{"formula": "TiSi2C3", "sg": "I-4m2, tetragonal", "case": "uniaxial strain ε = +1.5% along [001]", "xc": "DFT (PBEsol)", "volume [Å³ per atom]": 11}
{"formula": "Hf2RhZn3", "sg": "P4mm", "xc": "DFT (PBEsol)", "volume [Å³ per atom]": 16}
{"formula": "Sn5CdTe6", "sg": "C2/m, monoclinic", "case": "biaxial ε∥ = +1%, (001) plane", "xc": "DFT (PBEsol)", "volume [Å³ per atom]": 31}
{"formula": "Co7Y3B2", "sg": "R-3m, rhombohedral", "xc": "DFT (r2SCAN)", "volume [Å³ per atom]": 13}
{"formula": "SnSc2S4", "sg": "C2/m, monoclinic", "xc": "r²SCAN+rVV10", "volume [Å³ per atom]": 23}
{"formula": "PtLa2SrO5", "sg": "P4/mbm, tetragonal", "xc": "DFT (r2SCAN)", "volume [Å³ per atom]": 15}
{"formula": "AuScSb2", "sg": "Cm, monoclinic", "xc": "DFT (r2SCAN)", "volume [Å³ per atom]": 23}
{"formula": "Mg4LaBa3", "sg": "P4/mmm, tetragonal", "xc": "DFT (r2SCAN)", "volume [Å³ per atom]": 39}
{"formula": "WCuRa2O6", "sg": "I4/mmm, tetragonal", "xc": "DFT (r2SCAN)", "volume [Å³ per atom]": 14}
{"formula": "In2HgSe2Te2", "sg": "C2, monoclinic", "xc": "DFT (r2SCAN)", "volume [Å³ per atom]": 33}
{"formula": "η-AuSn4", "sg": "Ccce", "case": "-0.8% uniaxial strain along [100]", "xc": "PET-OMAD-S (machine-learned potential)", "volume [Å³ per atom]": 25, "experiment": "unstrained AuSn4 (Aea2): volume 24.84 Å³/atom (diffraction)"}
{"formula": "GaAgAu2", "sg": "I4/mmm, tetragonal", "xc": "DFT (PBEsol)", "volume [Å³ per atom]": 17}
{"formula": "NiFe2", "sg": "P-3m1, trigonal", "case": "biaxial ε∥ = -3%, (11-20) plane", "xc": "EAM (force field)", "volume [Å³ per atom]": 10}
{"formula": "CuMn3Br8", "sg": "C2/m", "xc": "r²SCAN+U+rVV10", "volume [Å³ per atom]": 26}
{"formula": "FrCrTe2", "sg": "R3m", "xc": "r²SCAN+rVV10", "volume [Å³ per atom]": 33}
{"formula": "RuWV3Ta", "sg": "Imm2, orthorhombic", "xc": "r²SCAN+SOC", "volume [Å³ per atom]": 14}
{"formula": "AgCsBr2", "sg": "P4/nmm, tetragonal", "xc": "DFT (PBEsol)", "volume [Å³ per atom]": 34, "experiment": "AgCsBr2 (Cmcm): volume 33.86 Å³/atom (diffraction)"}
{"formula": "Ga2CoHf6", "sg": "P-62m, hexagonal", "case": "P = 4 GPa", "xc": "DFT (LDA)", "volume [Å³ per atom]": 18}
{"formula": "V5NbC4", "sg": "P4/m, tetragonal", "xc": "LAK", "volume [Å³ per atom]": 10}
{"formula": "SnSr2Se2S2", "sg": "P2_1/m, monoclinic", "xc": "r²SCAN+rVV10", "volume [Å³ per atom]": 28}
{"formula": "VRh", "sg": "P4/mmm", "xc": "optB88-vdW", "volume [Å³ per atom]": 14, "experiment": "volume 13.58 Å³/atom (diffraction)"}
{"formula": "Al2Zr2Se3S3", "sg": "Pm", "xc": "MACE-MPA-0 (machine-learned potential)", "volume [Å³ per atom]": 21}
{"formula": "Hg5ZnCd2S2Te6", "sg": "Cm, monoclinic", "xc": "SevenNet-0 (machine-learned potential)", "volume [Å³ per atom]": 33}
{"formula": "Ti7As", "sg": "I4/mmm, tetragonal", "xc": "PET-MAD-S 1.6 (machine-learned potential)", "volume [Å³ per atom]": 16}